Simulation summary

Crystal  Space group  Case  expt.  Theory  Remark  Result
SrCaSi  Pnma, orthorhombic  gap: HSE06, wavelength: 589, thickness: 500  -  r²SCAN with independent particles and HSE06's gap, at long wavelengths  -  long-wave refractive index by independent particles 3.51; long-wave birefringence by independent particles 0.015
Sc2Zr2MoTc7  R3m, rhombohedral  -  -  anisotropic Eliashberg theory in PBEsol  -  superconducting temperature by anisotropic Eliashberg theory 13.2 K
HfNiGe  F-43m, cubic  -  -  PBEsol+SOC  -  hole mass (harmonic mean over directions) 0.548 m_e
TaWN  P3m1, trigonal  -  -  DFT (r2SCAN)  -  elastic constant C13 302.4 GPa; elastic constant C33 410.9 GPa; elastic constant C44 33.91 GPa; Drude plasma energy (mean over directions) 7.227 eV; Drude plasma energy (in the basal plane) 6.815 eV; Drude plasma energy (along c) 7.988 eV
IrSn  P6/mmm  -  -  DFT (PBE)  -  net moment 0.0 μB per atom
C15b Laves phase CaMgNi4  -  -  -  DFT (PBE)  -  net moment 0.0 μB per atom
NaZnP  P4/nmm, tetragonal  -  -  DFT (r2SCAN)  -  volume 19 Å³ per atom
3C-SiC  -  uniaxial [110] strain of -0.8%  unstrained SiC (3C, F-43m): hole mass = 0.45 m_e; unstrained SiC (β, F-43m): shear modulus = 191 GPa, Young's modulus = 400 GPa (ceramic)  DFT (PBEsol)  -  hole mass (harmonic mean over directions) 0.494 m_e; shear modulus (Hill average) 188.2 GPa; Young's modulus (Hill average) 442.3 GPa; energy relative to the unstrained cell 1.020 meV/atom; uniaxial stress, positive in tension -3.739 GPa
alpha-Mg  -  -  -  vdW-DF-C09  -  lowest optical phonon at the zone centre (negative if imaginary) 145.1 cm⁻¹
Lu3Mg3RhPd2  P-62m, hexagonal  -  -  DFT (PBE)  -  net moment 0.0 μB per atom
ZrHf3N4  Pm-3m  -  -  PW91  -  lowest optical phonon at the zone centre (negative if imaginary) 142.6 cm⁻¹
Li2CrMoF8  Cmmm  -  -  DFT (PBE)  -  net moment 0.0 μB per atom
BaSrHf2O6  P4/mmm, tetragonal  uniaxial [110] strain of +1%  -  DFT (r2SCAN)  doubtful  hole mass (harmonic mean over directions) 1.260 m_e
NiCu  P4/mmm, tetragonal  fixed IrCu cell  -  DFT (PBEsol)  -  Drude plasma energy (along c) 5.019 eV; resistivity times mean free path, ρλ (mean over directions) 6.717 10⁻¹⁶ Ω m²; resistivity times mean free path, ρλ (in the basal plane) 6.212 10⁻¹⁶ Ω m²; resistivity times mean free path, ρλ (along c) 8.022 10⁻¹⁶ Ω m²
KMnO4  Pnma, orthorhombic  -  volume = 16.20 Å³/atom (diffraction)  DFT (r2SCAN)  -  volume 16 Å³ per atom
Mg2PdHg  Fm-3m, cubic  -  -  DFT (r2SCAN)  -  volume 18 Å³ per atom